Computed values

crystal & space group & case & method & remark & result & experiment \\
\hline
Ca3ScNi8 & R3m & - & r2SCAN meta-GGA & - & second-order elastic constant C11 177 GPa; second-order elastic constant C12 82.1 GPa; second-order elastic constant C13 77.0 GPa; second-order elastic constant C33 183 GPa; second-order elastic constant C44 40.0 GPa; second-order elastic constant C14 -8.6 GPa & - \\
Y2NiCoO6 & P21/c & - & r2SCAN+U & without LO-TO splitting & ω_max(Γ) 605 1/cm & - \\
NiPdF4 & P-421m & - & r2SCAN+U & - & site magnetic moment (max.) 1.74 Bohr magnetons; saturation magnetisation μ_0M_s 0.00 T; energy by which FM order is favored over the best competing order -46 meV per magnetic atom & - \\
Sc2O2Se & Fddd & - & r2SCAN meta-GGA & - & principal EFG component Vzz at the Sc site 6.31 ×10²¹ V/m²; ηQ(Sc) 0.73; absolute value of the nuclear quadrupole coupling constant of scandium 33.6 MHz; highest zero-field quadrupole resonance frequency of the Sc nuclei 6.78 MHz; principal EFG component Vzz at the O site 1.44 ×10²¹ V/m²; ηQ(O) 0.34 & - \\
HfZrMnCo & P4mm & - & r2SCAN meta-GGA & - & Hf 5d contribution to N(EF) in states per eV per Hf atom 0.56; Zr 4d contribution to N(EF) in states per eV per Zr atom 0.70; Mn 3d contribution to N(EF) in states per eV per Mn atom 0.84; Co 3d contribution to N(EF) in states per eV per Co atom 0.23 & - \\
VIr2Zn & P4/mmm & +1% biaxial strain in the (001) plane & DFT (PBEsol) & - & frequency of the lowest Γ-point optical mode (negative values denote imaginary frequencies) 88.25 1/cm & - \\
La2MoO6 & P-3m1 & - & HSE06 hybrid DFT & - & calculated bandgap 3.47 eV & La2MoO6 (I-42m): band gap 3.65 eV (powder, absorption edge from reflection spectrum) \\
SrNb4O6 & P4/mmm & - & r2SCAN meta-GGA & - & principal EFG component Vzz at the Sr site 0.10 ×10²¹ V/m²; ηQ(Sr) 0.00; absolute value of the nuclear quadrupole coupling constant of strontium 0.737 MHz; highest zero-field quadrupole resonance frequency of the Sr nuclei 0.123 MHz & - \\
CaNb3O6 & Immm & - & r2SCAN meta-GGA & - & splitting between the top valence band and the next same-spin band 0.00 eV & - \\
HfZrCo2Ir2Zn2 & P-4m2 & - & r2SCAN meta-GGA & - & absolute value of the nuclear quadrupole coupling constant of zirconium 2.27 MHz; highest zero-field quadrupole resonance frequency of the Zr nuclei 0.673 MHz; principal EFG component Vzz at the Co site -0.40 ×10²¹ V/m²; ηQ(Co) 0.38; absolute value of the nuclear quadrupole coupling constant of cobalt 4.01 MHz; highest zero-field quadrupole resonance frequency of the Co nuclei 0.847 MHz & - \\
GeAsTe & Pnna & - & r2SCAN+rVV10 & - & modulus of rigidity (G) 12.9 GPa; E 32.3 GPa; Poisson's coefficient ν 0.25; density ρ 5.17 g/cm3; modulus of hydrostatic compression 16.0 GPa; A^U 5.0 & - \\
ThB6 (thorium hexaboride) & Pm-3m & - & r2SCAN meta-GGA & - & r2SCAN plasma frequency 6.59 eV; line resistivity at 8 nm linewidth and 300 K (square cross-section, r2SCAN) 21.2 μΩ·cm; ρph(77 K) from Ziman's formula with r2SCAN 0.89 μΩ·cm; Drude relaxation time at 300 K (r2SCAN) 17.3 fs; phonon-limited (1/ρ)(dρ/dT) at T = 300 K from r2SCAN 0.480 % per K; maximum-to-minimum directional resistivity ratio from the r²SCAN functional 1.00 & - \\
Zn2InAsO6 & C2/c & - & r2SCAN meta-GGA & - & per-atom electron population of the occupied As(4s) states 0.7; occupied As 4s band center relative to the valence band maximum -9.42 eV; per-atom electron population of the occupied As(4p) states 1.2; occupied As 4p band center relative to the valence band maximum -5.36 eV; per-atom electron population of the occupied O(2p) states 5.1; occupied O 2p band center relative to the valence band maximum -2.63 eV & - \\
K2Li2TeSe & P4mm & - & r2SCAN+rVV10 & - & energy above hull (E_hull) 15 meV atom⁻¹; cohesive energy (E_coh) 3.04 eV atom⁻¹; density ρ 3.10 g/cm3; formation energy with SOC -1.319 eV atom⁻¹ & - \\
Ba2CoIr & R3m & - & r2SCAN+rVV10 & - & per-atom electron population of the occupied Ba(5p) states 6.0; barium 5p band centre (filled states only, Fermi level at zero) -14.01 eV; per-atom electron population of the occupied Co(3d) states 7.8; cobalt 3d band centre (filled states only, Fermi level at zero) -2.60 eV; per-atom electron population of the occupied Ir(5d) states 8.4; iridium 5d band centre (filled states only, Fermi level at zero) -2.70 eV & - \\
Ca2MnGeO6 & P21/c & 600 K & r2SCAN+U & - & 50% thermal conductivity accumulation frequency at 100 nm grain size 99 1/cm; 90% thermal conductivity accumulation frequency at 100 nm grain size 310 1/cm & - \\
BaEr2Si3O10 & P21/m & - & r2SCAN meta-GGA & - & second-order elastic constant C46 21.3 GPa & - \\
Ca2TaIr4Ga3 & P-4m2 & - & r2SCAN meta-GGA & - & heat of formation -0.65 eV atom⁻¹ & - \\
Sr3P2 (strontium phosphide) & I-42d & - & r2SCAN+rVV10 & - & slope of Eg versus pressure -51.5 meV/GPa; calculated change in band gap per unit volumetric strain 1.94 eV; modulus of hydrostatic compression 37.6 GPa & - \\
bridgmanite (MgSiO3) & Pnma & F on O's site, site 4c at 0.47 0.25 0.6, in the growth that favours it most & r2SCAN with HSE06 band edges & further charges may be stable & energy of formation for net charge +1 with the electron chemical potential at the VBM -3.06 eV; energy of formation for net charge 0 with the electron chemical potential at the VBM 4.06 eV; energy of formation for net charge -1 with the electron chemical potential at the VBM 11.07 eV & - \\
cubic double perovskite strontium zinc tungstate & - & p-type transport & HSE06 + SOC & - & S at carrier concentration 1e+18 cm⁻³ and T = 300 K 650 uV/K; S at carrier concentration 1e+19 cm⁻³ and T = 300 K 454 uV/K; S at carrier concentration 1e+20 cm⁻³ and T = 300 K 274 uV/K; S at carrier concentration 1e+21 cm⁻³ and T = 300 K 135 uV/K & - \\
CdC4N2H4Cl2 & C2/m & CB electrons & HSE06 + SOC & - & S at carrier concentration 1e+18 cm⁻³ and T = 900 K -706 uV/K; S at carrier concentration 1e+19 cm⁻³ and T = 900 K -507 uV/K; S at carrier concentration 1e+20 cm⁻³ and T = 900 K -310 uV/K; S at carrier concentration 1e+21 cm⁻³ and T = 900 K -125 uV/K & - \\
CrNi8Ir2 & C2/m & - & r2SCAN + SOC & - & spin contribution to the magnetization 0.17 T & - \\
Ta5Pt & C2/m & biaxially strained by -0.75% in the (100) plane & SevenNet-0 (machine-learned potential) & - & frequency of the lowest Γ-point optical mode (negative values denote imaginary frequencies) 47.90 1/cm & - \\